With r2SCAN with HSE06 band edges, we obtain for Mg-site Li in Mg6SnO8 (Fm-3m) (remark: further charges may be stable; The perfect crystal gains by a distortion that a defect or a carrier set off in another calculation, so it is probably unstable at 0 K, and these numbers are for the undistorted form) a zero phonon line (electron capture at charge 0) of 4.24 eV, a relaxation energy (electron capture at charge 0) of 1.26 eV, a mean phonon energy (electron capture at charge 0) of 61 meV, a lower bound on the Huang Rhys factor (electron capture at charge 0) of 20.7, a classical barrier to nonradiative capture (electron capture at charge 0) of 1.75 eV and an emission peak if radiative (electron capture at charge 0) of 2.98 eV. With r2SCAN+rVV10, we obtain for amorphous Sn31In30Ga22W17 oxide (remark: a learned potential made the glass) a density of 6.42 g/cm³. Calculations on Mg2GaPN4 (Pmn21) (temperature: 300, mass of: P, mass: 74.9) with Boltzmann equation in the hybrid HSE06, with P's mass set to 74.9 yield a mean lattice thermal conductivity at 300 K by the Boltzmann equation in HSE06, with one element's mass changed of 46.64 W/(m K), a lattice thermal conductivity in its best direction at 300 K by the Boltzmann equation in HSE06, with one element's mass changed of 53.85 W/(m K), a lattice thermal conductivity in its worst direction at 300 K by the Boltzmann equation in HSE06, with one element's mass changed of 36.10 W/(m K), a ratio of the best direction's lattice thermal conductivity to the worst's at 300 K by the Boltzmann equation in HSE06, with one element's mass changed of 1.49, a mean lattice thermal conductivity with one isotope of each element at 300 K by the Boltzmann equation in HSE06, with one element's mass changed of 47.79 W/(m K) and a mean width of the phonons, as a share of their frequency, at 300 K by the Boltzmann equation in HSE06, with one element's mass changed of 0.62 %. With r2SCAN meta-GGA, we obtain for Ta10Ga6N (P-31m) a states at the Fermi level of 0.31 per eV per atom. Calculations on Ta6Mo5Ir (Immm) with r2SCAN meta-GGA yield an electrons per atom (filled shells, Ta 5d) of 3.9, a band centre from the Fermi level (filled shells, Ta 5d) of -2.42 eV, an electrons per atom (filled shells, Mo 4d) of 5.4, a band centre from the Fermi level (filled shells, Mo 4d) of -2.15 eV, an electrons per atom (filled shells, Ir 5d) of 7.8 and a band centre from the Fermi level (filled shells, Ir 5d) of -3.79 eV. With DFT-LDA, we obtain for rubidium tetrachloromanganate(II) (I4/mmm) (remark: doubtful: it includes the strain energy of another functional's geometry) a formation energy of -1.67 eV/atom. With HSE06 hybrid DFT, we obtain for cubic perovskite RbHgF3 (Pm-3m) a calculated least direct gap of 5.16 eV, a calculated band gap with spin-orbit coupling of 2.21 eV and a calculated least direct gap with spin-orbit coupling of 5.13 eV. With r2SCAN+rVV10, we obtain for C16H24N6O8 (P-1) an electrons per atom (filled shells, C 2p) of 2.6, a band centre from the valence band top (filled shells, C 2p) of -4.58 eV, an electrons per atom (filled shells, H 1s) of 0.6, a band centre from the valence band top (filled shells, H 1s) of -5.40 eV, an electrons per atom (filled shells, O 2p) of 4.7 and a band centre from the valence band top (filled shells, O 2p) of -3.04 eV. With r2SCAN meta-GGA, we obtain for zinc-blende cadmium sulfide (F-43m) a lattice constant a of 5.883 Å, a density of 4.712 g/cm³, a mean distance to the nearest neighbour of 2.548 Å, a shortest distance from S to its first shell of neighbours of 2.548 Å and a longest distance from S to its first shell of neighbours of 2.548 Å. In experiments on it, a = 5.832 Å (X-ray diffraction) and the density is 4.82 g/cm³ (cubic). With r2SCAN meta-GGA, we obtain for Ca3Pd4Sn4 (Immm) an interband ε2 (0.5 eV) of 51, an interband ε2 (0.75 eV) of 48, an interband ε2 (1 eV) of 34, an interband ε2 (1.25 eV) of 19, an interband ε2 (1.5 eV) of 13 and an interband ε2 (2 eV) of 7.5. With r2SCAN meta-GGA, we obtain for ZrMoGe (Pnma) an elastic constant (C11) of 295 GPa, an elastic constant (C12) of 151 GPa, an elastic constant (C13) of 98.0 GPa, an elastic constant (C22) of 240 GPa, an elastic constant (C23) of 120 GPa and an elastic constant (C33) of 341 GPa. Calculations on ErZnGa (P63/mmc) with r2SCAN meta-GGA yield a reflectance (450 nm) of 38 %, a reflectance (550 nm) of 47 %, a reflectance (633 nm) of 59 % and a reflectance (650 nm) of 60 %.